Simulation summary

When Cs8TeS in Fm-3m is calculated with HSE06 hybrid DFT, the calculated band gap is 0.00 eV. We ran HSE06 hybrid DFT on Ca2Os2O7 in Imm2 and found that its calculated band gap is 1.58 eV. In experiments on Ca2Os2O7 (Imma), the optical gap is 0.24 eV (roughly, a direct gap, at 20 K, by linear extrapolation of optical conductivity, on a polycrystal). When Pd3As2S6 in P-3m1 is calculated with HSE06 hybrid DFT, the calculated band gap is 0.86 eV. We ran BEEF-vdW on Pt2S3Te in P3m1 (+1.5% biaxial strain in the (0001) plane) (remark: doubtful: it relaxed to a cell whose proportions differ from the given one's by over 8%) and found that its calculated band gap is 0.13 eV. We ran HSE06 hybrid DFT on ScCsSe2 in R-3m and found that its calculated band gap is 2.17 eV. When TaAs in I4_1md (ε_[100] = +2%, uniaxial) is calculated with optPBE-vdW, the calculated band gap is 0.00 eV. When BiLaCs2Se4 in P2/m is calculated with HSE06 hybrid DFT, the calculated band gap is 2.26 eV. We ran HISS on GaInB2N4 in R3m and found that its calculated band gap is 2.61 eV. We ran r²SCAN+rVV10 on C10H8Cl2N2O2 in Cc and found that its calculated band gap is 3.31 eV. When AlRh2Ta in Fm-3m is calculated with DFT (PBEsol), the calculated band gap is 0.00 eV. When ZrCu4S4 in I-42m is calculated with HSE12s, the calculated band gap is 3.03 eV. We ran HSE06 hybrid DFT on BiScO4 in Cmmm (4 GPa) and found that its calculated band gap is 2.08 eV.